Calculated properties

[r2SCAN] tetragonal ZnZr2 in I4/mmm: enthalpy of formation = -0.20 eV per atom
[r2SCAN+rVV10] tetragonal Bi4InAu3Ba2 in P-4m2: CIELAB lightness L* = 76, CIELAB a* = 2, CIELAB b* (+ yellow, − blue) = 1, chroma (C*ab) = 2
[r2SCAN] monoclinic SnGa3Ir2Ca2 in Cm, 119Sn nuclear gamma resonance (NGR) spectrum: Sn isomer shift δ (vs. CaSnO3 or SnO2) = 1.78 mm/s, Mössbauer quadrupole splitting of tin = -0.95 mm/s, Vzz(Sn) = 11.4 ×10²¹ V/m², EFG asymmetry (Sn) = 0.08
[r2SCAN+rVV10] triclinic C28H37N3O9 in P1: 2p-projected electron count per N site in the occupied bands = 3.9, occupied N 2p band center relative to the valence band maximum = -5.54 eV
[r2SCAN+rVV10 shifted to the HSE06 gap] monoclinic Nb3K2Cl9 in C2/m: theoretical absorption onset energy minus bandgap = 0.03 eV, optical absorption edge at 10 μm⁻¹ (direct transitions only) = 1.57 eV, coefficient of direct absorption for 589 nm light = 0.00 per μm, photovoltaic efficiency limit of a 0.5 μm film from direct optical transitions = 16.8 %
[r2SCAN+rVV10] rhombohedral Ga4CdSb4S(01-120) surface in R3m, terminated by a half-occupied layer of CdS, with Ga4Sb4 beneath: work function φ = 4.46 eV
[r2SCAN+rVV10] orthorhombic CaGeBi in Cmcm: D(EF) = 0.36 per eV per atom
[r2SCAN] tetragonal BeNa2SiS4 in I-4: electron eff. mass (ab plane) = 0.84 m₀, electron effective mass along c = 0.49 m₀
[r2SCAN+U] Mn4Fe4F25 in P1: density ρ = 3.51 g/cm3, ΔE vs. competing phases = 70 meV/atom
[r2SCAN+rVV10 shifted to the HSE06 gap] monoclinic Bi4PaLaCa2 in P2/m: refractive index at 589 nm approximately along c* = 3.25, refractive index along the b axis at 589 nm = 3.51, refractive index for 589 nm light polarised at an angle of 4° to the a-axis = 3.29
[r2SCAN + spin-orbit coupling] monoclinic ordered Sr0.75Ca0.25SnO3 in Pm, conduction-band electrons: Seebeck coefficient at 900 K and a carrier concentration of 1e+18 cm⁻³ = -513 μV K⁻¹, Seebeck coefficient at 900 K and a carrier concentration of 1e+19 cm⁻³ = -317 μV K⁻¹, Seebeck coefficient at 900 K and a carrier concentration of 1e+20 cm⁻³ = -139 μV K⁻¹
[r2SCAN] Ti2V2Ru in I4/mmm: mean atomic volume = 14.8 Å^3/atom
[revPBE] L21 InMnNi2: local spin moment on Ni = 0.35 μ_B, local spin moment on Mn = 3.62 μ_B [experiment: ordered moment 0.2 μB (for Ni, 50 K, neutron powder diffraction), ordered moment 3.7 μB (for Mn, 15 K, XMCD)]
[r2SCAN with HSE06 band edges] orthorhombic Cu2SiS3 in Cmc21, nitrogen atom occupying a sulfur lattice site (N_{S}), Wyckoff position 4a at (0, 0.34, 0.84), chemical potentials most favourable to the defect: defect formation energy at mid-gap = 1.15 eV
[r2SCAN] orthorhombic Ta2O5 in Pbam: modulus of rigidity = 22.2 GPa, E-modulus = 50.2 GPa, transverse contraction ratio = 0.13, density ρ = 6.06 g/cm3, bulk modulus of elasticity = 21.3 GPa, Ranganathan–Ostoja-Starzewski anisotropy index = 10 [experiment: Ta2O5 (phase not stated): shear modulus 58 GPa (effective C44 of textured sputtered film, surface acoustic waves), Young's modulus 144 GPa (film, dual ion beam sputtered, after annealing), Poisson's ratio 0.23 (deposited film); Ta2O5 (α (tetragonal)): density 8.37 g/cm³ (296 K)]
[r2SCAN] rhombohedral Al3CoTa2 in R-3m: mean atomic volume = 14.5 Å^3/atom